Computed values

Mn2Fe4PdNi5 [P2/m, no. 10], point defect Mn_Ni× (next to 4 Fe, 4 Mn, 2 Ni and 2 Pd), 24 atoms/cell
functional: optPBE-vdW
remark: doubtful
D(E) averaged from about 0.4 eV below to about 0.4 eV above EF: 1.050 states/eV per atom
degree of spin polarisation around EF: 1.67 %
total magnetization of the cell: 31.75 μB
maximum spin magnetic moment on a single atom: 2.705 μB

V2CrMn [P4/mmm, no. 123]
functional: r²SCAN
D(E) averaged from about 0.4 eV below to about 0.4 eV above EF: 0.609 states/eV per atom

ordered Ta1.5Nb0.5Ru [Amm2, no. 38]
functional: HSE
D(E) averaged from about 0.4 eV below to about 0.4 eV above EF: 0.595 states/eV per atom
maximum phonon frequency at Γ (simulation cell): 250.1 cm^-1
alloy formation enthalpy from the I4/mmm parent compounds Ta2Ru and Nb2Ru: -2.998 meV per atom

TaWS3Se [P1, no. 1], point defect Cl_Se (next to 2 Ta and 1 W), 1 out of 4
functional: DFT-LDA
D(E) averaged from about 0.4 eV below to about 0.4 eV above EF: 0.376 states/eV per atom

La2Ni3Ga2 [P21/m]
functional: AM05
D(E) averaged from about 0.4 eV below to about 0.4 eV above EF: 0.685 states/eV per atom

Ni2Zn3Sn2 [P6_3/mmc, no. 194], point defect V_Ni× (8-fold site), 42 atoms/cell
functional: r²SCAN
D(E) averaged from about 0.4 eV below to about 0.4 eV above EF: 0.288 states/eV per atom

ordered W0.375Mo0.625 [Pmm2, no. 25], point defect Cr_Mo (site 4 of 5), 20% Cr-doped
functional: GGA-PBEsol
D(E) averaged from about 0.4 eV below to about 0.4 eV above EF: 0.619 states/eV per atom

AsO2 [Pmna, no. 53], pressure: 3 GPa
functional: r2SCAN+D4
D(E) averaged from about 0.4 eV below to about 0.4 eV above EF: 0.019 states/eV per atom

ordered Hf0.5Ti2.5ZrO [I4/mmm, no. 139]
functional: LAK
D(E) averaged from about 0.4 eV below to about 0.4 eV above EF: 0.748 states/eV per atom

V2Ru3Zn [P4/mmm]
functional: r2SCAN+SOC
D(E) averaged from about 0.4 eV below to about 0.4 eV above EF: 0.625 states/eV per atom

TiCo2NiSi5 [P3m1, no. 156], point defect Ni_Co× (next to 5 Si and 3 Ti), 36 atoms/cell
functional: r2SCAN-L
D(E) averaged from about 0.4 eV below to about 0.4 eV above EF: 0.371 states/eV per atom

FePtPdNi [Amm2, no. 38], point defect V_Ni× (site 1 of 2), 32 atoms/cell
functional: r²SCAN
D(E) averaged from about 0.4 eV below to about 0.4 eV above EF: 0.599 states/eV per atom
degree of spin polarisation around EF: -49.94 %
total magnetization of the cell: 38.88 μB
maximum spin magnetic moment on a single atom: 3.497 μB

Pt2Al [Pmma, no. 51], biaxially strained by -2% in the (100) plane
functional: r²SCAN
D(E) averaged from about 0.4 eV below to about 0.4 eV above EF: 0.232 states/eV per atom
E_strained − E_unstrained: 14.73 meV per atom
half-trace of the in-plane stress tensor (compression negative): -8.144 GPa

Y4Ir7Pb6 [Im-3m, no. 229]
functional: vdW-DF3-opt1
D(E) averaged from about 0.4 eV below to about 0.4 eV above EF: 0.419 states/eV per atom

1T-TaS2 [P-3m1, no. 164], point defect O_S, 25% O-doped
functional: DFT-LDA
D(E) averaged from about 0.4 eV below to about 0.4 eV above EF: 0.536 states/eV per atom

Ta4Pt [I4/m, no. 87]
functional: DFT-LDA
D(E) averaged from about 0.4 eV below to about 0.4 eV above EF: 0.779 states/eV per atom

L12 Ni3Fe [Pm-3m]
functional: GGA-PBEsol
D(E) averaged from about 0.4 eV below to about 0.4 eV above EF: 0.863 states/eV per atom
degree of spin polarisation around EF: -59.48 %
maximum spin magnetic moment on a single atom: 2.872 μB
experiment: ordered moment = 2.97 μB (for Fe, neutron diffraction)

Ti3FeN [Cmcm]
functional: r²SCAN
D(E) averaged from about 0.4 eV below to about 0.4 eV above EF: 0.650 states/eV per atom

Ru2Rh3CoAl6 [Fmmm, no. 69], point defect Ge_Al (next to 4 Rh and 4 Ru), 1 out of 12
functional: GGA-PBEsol
remark: doubtful: the average over energy may be far from the value at the Fermi level itself, and can even change the other way
D(E) averaged from about 0.4 eV below to about 0.4 eV above EF: 0.257 states/eV per atom

CaPdAl6 [P4/mmm, no. 123]
functional: HSE
D(E) averaged from about 0.4 eV below to about 0.4 eV above EF: 0.244 states/eV per atom

MgNiO2 [P4/mmm]
functional: WC
D(E) averaged from about 0.4 eV below to about 0.4 eV above EF: 0.437 states/eV per atom
degree of spin polarisation around EF: -26.99 %
maximum spin magnetic moment on a single atom: 1.121 μB

Li3MgRu4Zn4 [Cm, no. 8]
functional: GGA-PBEsol
D(E) averaged from about 0.4 eV below to about 0.4 eV above EF: 0.506 states/eV per atom